Calculated properties

* tetragonal Ag6Ca2P5 (I4/mmm): r²SCAN density of states at the Fermi energy 0.17 per eV per atom
* cubic RhCr3 (Pm-3n): r²SCAN imaginary part of the interband dielectric function at 3 eV 23, imaginary part of the interband dielectric function at 5 eV 11
* (11-2) monoclinic HgSbP surface (C2): r2SCAN+rVV10 γ_surf 0.45 J/m^2
* Zr2CuZn6 (P-3m1): r²SCAN average Bader charge of Zr 1.38 e, average Bader charge of Cu -0.43 e, average Bader charge of Zn -0.39 e
* orthorhombic Zn6Ag5Sc (Immm): r²SCAN optical reflectivity R at 450 nm 66 %, optical reflectivity R at 550 nm 73 %, optical reflectivity R at 633 nm 75 %, optical reflectivity R at 650 nm 76 %
* triclinic TiHf3Sr4O12 (P-1), hole transport: r2SCAN + spin-orbit coupling max. power factor/τ (T = 300 K) 24 ×10¹⁰ W/(m K² s), max. power factor/τ (T = 600 K) 40 ×10¹⁰ W/(m K² s), max. power factor/τ (T = 900 K) 47 ×10¹⁰ W/(m K² s)
* fergusonite TaYO4 (C2/c), Co_{Ta}: r2SCAN with HSE06 band edges acceptor level (0/-) above E_v 1.36 eV, acceptor level (0/-) below E_c 4.35 eV
* monoclinic HfNd2Rb2S6 (C2/m): r2SCAN+rVV10 (remark: 4f levels left out) hull distance 28 meV/atom, ρ_calc 4.27 g/cm3, ΔH_f (incl. SOC) -2.026 eV atom⁻¹
* RaCe2CoS5 (I4/mcm): r²SCAN conduction-band density-of-states effective mass 2.9 m_0, CB effective density of states at 300 K 1.2e+20 per cm³, spacing of the two lowest conduction bands in the spin channel of the CBM 0.08 eV, valence-band density-of-states effective mass 29 m_0, 300 K effective density of valence-band states N_V 3.8e+21 per cm³, E(VB) − E(VB−1) in the spin channel of the valence-band maximum 0.00 eV
* SrCoSi2 (Cmcm): r²SCAN strontium electric field gradient (V_zz) -6.54 ×10²¹ V/m², electric field gradient asymmetry η at the strontium nucleus 0.80, abs(C_Q) for Sr 48.2 MHz, highest-frequency Sr NQR line 7.61 MHz, cobalt electric field gradient (V_zz) -3.01 ×10²¹ V/m², electric field gradient asymmetry η at the cobalt nucleus 0.52
* rhombohedral ordered HgS0.25Te0.75 (R3m): Stillinger-Weber (force field) softest optical mode frequency at q = 0 (negative if unstable) 26.81 cm^-1
* Zn6Hg2S6TeSe (Imm2): AM05 conduction-band effective mass 0.11 m_0
* monoclinic HgAgRbCl5 (C2/c): r2SCAN+rVV10 PDOS(E_F) of silver 4d orbitals per eV per atom of Ag 0.18, PDOS(E_F) of mercury 5d orbitals per eV per atom of Hg 0.008, PDOS(E_F) of chlorine 3p orbitals per eV per atom of Cl 0.076
* (100) tetragonal AlGaAu2Ca surface (I-4m2), 8.3 Å film: r2SCAN+SOC work function 3.97 eV
* Sr2LaGaO5 (Fmmm), V on Ga's site: r2SCAN with HSE06 band edges emission linewidth at 300 K for electron capture by the +2 charge state 0.75 eV
* orthorhombic TaBiO4 (Pnc2): r²SCAN elastic constant C11 184 GPa, elastic constant C12 117 GPa, elastic constant C13 46.9 GPa, elastic constant C22 204 GPa, elastic constant C23 90.5 GPa, elastic constant C33 143 GPa
* Ti2Si2WC5 (P3m1): rSCAN near-Fermi-level density of states (DOS, window half-width ≈ 0.2 eV) 0.350 states/eV per atom
* monoclinic TiFeZnLaO6 (Pc): r2SCAN+U calculated direct-gap volume deformation potential a_V 2.07 eV, logarithmic derivative of the magnetic moment with respect to volume 0.00, K 117 GPa
* Ag3Au3In2 (Pmmm): r²SCAN DOS at the Fermi level (SOC included) 0.28 per eV per atom
* Ti3In (Fm-3m): r2SCAN-L near-Fermi-level density of states (DOS, window half-width ≈ 0.2 eV) 0.965 states/eV per atom, average Fermi velocity 2.372 10⁵ m/s, spin polarization near E_F -22.09 %, largest local magnetic moment (spin contribution) 1.251 μ_B
* α-GaPO4 (P3121): HSE calculated E_gap 6.68 eV; vs lab value: band gap = 7.1 eV
* trigonal EuRb2F6 (P-3m1): r²SCAN saturation magnetisation μ_0M_s 0.36 T
* glassy 58HfO2-42MgO (mol%): r2SCAN+rVV10 (remark: a learned potential made the glass) harmonic specific heat at 500 K 0.413 J g⁻¹ K⁻¹, harmonic specific heat at 600 K 0.427 J g⁻¹ K⁻¹
* monoclinic AlInBAs3 (Pm), Pm order with 67% unlike pairs: GAM (remark: doubtful: it includes the strain energy of another functional's geometry) relative energy vs. the P3m1 ordering with 33% heteroatomic pairs -26.79 meV/atom
* tetragonal Ir2NbTiCa (I-4m2): r²SCAN spectral position of the reflectivity minimum 400 nm, reflectivity at the dip wavelength 37 %
* Hf2Nb2CN (Cmmm), on the lattice of Hf2Zr2CN: r²SCAN calculated E_gap 0.00 eV
* monoclinic Ba3O6P (Cm): r²SCAN hole effective mass at 3° from the normal to the ab plane 15 m_0
* (11-22) hexagonal SnRhZr surface (P-62c), Rh termination above Sn: r²SCAN work function 4.46 eV
* tetragonal SnHgN2 (I-42d): MACE-MPA-0 (machine-learned potential) C44 46.11 GPa, Poisson's ratio (Voigt–Reuss–Hill average) 0.361, aggregate compressional wave velocity V_P 4.255 km s⁻¹, polycrystalline shear wave velocity 1.985 km s⁻¹, elastic Debye temperature θ_D 260.2 K
* tetragonal AgPt4Ca5 (P4/mmm): r²SCAN maximum ρλ over the transport axes 30.9 ×10⁻¹⁶ Ω m²
* MgTaRuRh (F-43m): r²SCAN real relative permittivity (n² − k²) at 633 nm 4.3, optical dielectric constant (imaginary part, 633 nm) 21
* W2FeB2 (P4/mbm), +1% uniaxial strain along [001]: PET-OMat-S (machine-learned potential) mean atomic volume 10.6 Å^3/atom